Compound  Symmetry  Case  Theory  Remark  Result  measured
YMg$_3$Au$_2$  Pmc2$_1$, no. 26  -  r2SCAN  -  width of hyperbolic range 0.00 eV; mean interband ε2 from 800 to 2500 nm 49  -
Pd$_6$Au$_2$Bi  C2/m, no. 12  -  r2SCAN  -  interband ε2 (3 eV) 11; interband ε2 (5 eV) 5.6  -
NiRuF$_6$  R$\bar{3}$, no. 148  (01$\bar{1}$2) slab, a half layer of F termination above 2 F, NiRu, 2 F, 2 F and 2 F, from the bulk band edges  HSE06  -  surface electron affinity 6.41 eV  -
LaTaON$_2$  Fmmm, no. 69  -  r2SCAN  -  hydrostatic bulk modulus 226 GPa  -
CsBiCrCl$_6$  C2, no. 5  -  r²SCAN+U+rVV10 shifted to the HSE06 gap  -  refractive index at long wavelengths 1.73; electronic permittivity 3.01; refractive index at 589 nm 1.77; birefringence at long wavelengths 0.042; birefringence at 589 nm 0.048; Abbe number 30  -
SrAl$_2$SiO$_3$N$_2$  P2$_1$2$_1$2$_1$, no. 19  -  strained cells' levels (r²SCAN, without spin-orbit coupling)  -  electrons' deformation potential 4.3 eV  -
K$_2$Al$_2$Se$_3$Te  C2, no. 5  -  r2SCAN  without LO-TO splitting  top optical phonon 375 cm-1  -
non-crystalline Sb$_{15}$Se$_{75}$Te$_{10}$  -  -  r²SCAN+rVV10  a learned potential made the glass  harmonic heat capacity (500 K) 0.273 J/(g K); harmonic heat capacity (600 K) 0.274 J/(g K)  -
In$_4$Al$_2$NAs$_5$  P3m1, no. 156  at 3 GPa  revM06  -  calculated band gap 1.34 eV  -
Ni$_9$GeAs$_2$  P4/mmm, no. 123  -  r2SCAN  -  electrons per atom (filled shells, Ni 3d) 8.9; band centre from the Fermi level (filled shells, Ni 3d) -2.18 eV; electrons per atom (filled shells, Ge 4s) 1.5; band centre from the Fermi level (filled shells, Ge 4s) -10.13 eV; electrons per atom (filled shells, Ge 4p) 3.0; band centre from the Fermi level (filled shells, Ge 4p) -5.17 eV  -
BiSeI  Pnma, no. 62  structure relaxed with r2SCAN+rVV10  r²SCAN0  -  calculated least direct gap 3.03 eV  BiSeI (Pnma): smallest direct gap = 1.39 eV (film, room-temperature photoluminescence peak)
GdMnGe  Pnma, no. 62  -  r2SCAN  -  largest spin moment within a sphere 7.26 μB; best other order less best altermagnet -33 meV per magnetic atom  -